According to HSE06, PbSb2O6-type strontium metaantimonate in P-31m, No. 162 has a computed direct band gap of 5.06 eV and a bandgap calculated with spin–orbit coupling (SOC) of 4.83 eV. When SrSb2O6 (P-31m) is measured, the band gap is 5.0 eV (powder, optical).
At the HSE06 level, RbCoFe2Br8 in P1 shows a computed direct band gap of 1.49 eV.
According to HSE06, Al(SeH)Se in Pm has a computed direct band gap of 3.97 eV and a bandgap calculated with spin–orbit coupling (SOC) of 3.75 eV.
According to HSE06, LiBiPd2O4 in P4/nmm, No. 129 has a computed direct band gap of 2.19 eV, a bandgap calculated with spin–orbit coupling (SOC) of 1.65 eV and a computed direct band gap with SOC of 2.19 eV.
According to HSE06, cobalt monosulfide (CoS) in P6_3/m, No. 176 has a computed direct band gap of 1.55 eV.
At the HSE06 level, Ba2PuTaO6 in C2/m, No. 12 shows a computed direct band gap of 2.59 eV.
According to HSE06, ordered HgI0.5Br0.5 in I4mm, No. 107 has a computed direct band gap of 3.04 eV, a bandgap calculated with spin–orbit coupling (SOC) of 2.25 eV and a computed direct band gap with SOC of 2.96 eV.
At the HSE06 level, Ag2HgSiSe4 in I-42m, No. 121 shows a computed direct band gap of 0.96 eV.
According to HSE06, ordered Mg0.75Cd0.25S in P-43m, No. 215 has a computed direct band gap of 3.77 eV and a bandgap calculated with spin–orbit coupling (SOC) of 3.75 eV.
According to HSE06, Cs2Ag3Cu3Ge8Si6S24 in R3, No. 146 has a computed direct band gap of 3.13 eV and a bandgap calculated with spin–orbit coupling (SOC) of 3.10 eV.
According to HSE06, Sb2OF8 in C2/m has a computed direct band gap of 4.30 eV, a bandgap calculated with spin–orbit coupling (SOC) of 4.31 eV and a computed direct band gap with SOC of 4.31 eV.
At the HSE06 level, C16H15FO4 in P-1 shows a computed direct band gap of 3.31 eV and a bandgap calculated with spin–orbit coupling (SOC) of 3.31 eV.
At the r2SCAN+rVV10 level, LiAgHfTe3 in P2_1/m, No. 11 shows a computed direct band gap of 0.50 eV and a bandgap calculated with spin–orbit coupling (SOC) of 0.32 eV.
At the GW (G0W0 from r2SCAN) level, β-manganese pyrovanadate shows a computed direct band gap of 2.01 eV, a bandgap calculated with spin–orbit coupling (SOC) of 1.95 eV, a VBM splitting between the two spin channels of 2.30 eV, an absolute energy difference between the majority- and minority-spin CBMs of 0.33 eV, a quasiparticle residue at the top of the valence band of 0.67 and a spectral weight of the quasiparticle peak at the CBM of 0.67. Experimentally, it has a band gap of 1.75 eV (beta, monoclinic thortveitite-like, powder, UV-vis diffuse reflectance). Experimentally, Mn2V2O7 (phase not stated) has a smallest direct gap of 1.75 eV (film, optical direct transition).
According to HSE06, MgZrCl6 in P-31c, No. 163 has a computed direct band gap of 4.88 eV.
According to r2SCAN, Hg3MoTe2 in P-6m2, No. 187 has a computed direct band gap of 1.17 eV.
At the HSE06 level, CsNaMnS3 in Cmcm shows a computed direct band gap of 0.15 eV.
According to HSE06, Cm2Cl3 in C2/m has a computed direct band gap of 1.31 eV and a bandgap calculated with spin–orbit coupling (SOC) of 1.23 eV.
At the HSE06+D3 level, lithiophilite (LMP) (remark: D3 may have made this false) shows a computed direct band gap of 5.58 eV.
At the r2SCAN level, NaLiOsCl6 in P-31c, No. 163 shows a computed direct band gap of 0.43 eV and a bandgap calculated with spin–orbit coupling (SOC) of 0.47 eV.
According to r2SCAN, Cs2LiLaF6 in Fm-3m, No. 225 has a computed direct band gap of 7.41 eV.
According to HSE06, Gd2W2O9 in P21/c has a computed direct band gap of 4.74 eV.
At the HSE06 level, Cs4TlI5 in I4 shows a computed direct band gap of 4.30 eV, a bandgap calculated with spin–orbit coupling (SOC) of 3.84 eV and a computed direct band gap with SOC of 3.84 eV.
According to r2SCAN, Rb3Au2I in I4/mmm, No. 139 has a computed direct band gap of 3.09 eV and a bandgap calculated with spin–orbit coupling (SOC) of 2.98 eV.
At the HSE06 level, K4Na2BiAs in P-6m2, No. 187 shows a computed direct band gap of 0.45 eV and a bandgap calculated with spin–orbit coupling (SOC) of 0.00 eV.
According to HSE06, Os2Sn3 in Pbcn, No. 60 has a computed direct band gap of 0.69 eV.
At the HSE06 level, Cs2AgLaBr6 in Fm-3m, No. 225 shows a computed direct band gap of 4.94 eV, a bandgap calculated with spin–orbit coupling (SOC) of 4.57 eV and a computed direct band gap with SOC of 4.85 eV.
According to HSE06, ScInTe3 in R3m, No. 160 has a computed direct band gap of 1.41 eV.
At the HSE06 level, calcium titanium oxide (CaTiO3) in P2_1/c, No. 14 shows a computed direct band gap of 5.33 eV and a bandgap calculated with spin–orbit coupling (SOC) of 5.30 eV. Experimentally, CaTiO3 (orthorhombic perovskite, Pnma) has a smallest direct gap of 3.5 eV (Gamma-Gamma, approximate). Experimentally, CaTiO3 (perovskite, Pnma) has a band gap of 3.49 eV (commercial sample).
At the HSE06 level, CaReN3 in C2/c, No. 15 shows a computed direct band gap of 2.96 eV, a bandgap calculated with spin–orbit coupling (SOC) of 2.80 eV and a computed direct band gap with SOC of 2.90 eV.
At the r2SCAN level, NbOF in P-1 shows a computed direct band gap of 0.24 eV.
According to HSE06, Ru2AlP in P21 has a computed direct band gap of 0.69 eV.